DFT results

[DFT-r2SCAN] galena (PbS) in Fm3̄m: elastic constant C33 = 138 GPa, elastic constant C44 = 20.5 GPa, elastic constant C66 = 20.5 GPa; vs measured: C44 = 23 GPa (300 K)
[DFT-PBEsol] Sr4As2O in I4mm: elastic constant C33 = 91.36 GPa, elastic constant C44 = 29.55 GPa, Poisson's ratio (Hill average) = 0.227, longitudinal speed of sound in a polycrystal = 4.595 km/s, transverse speed of sound in a polycrystal = 2.730 km/s, elastic Debye temperature = 300.6 K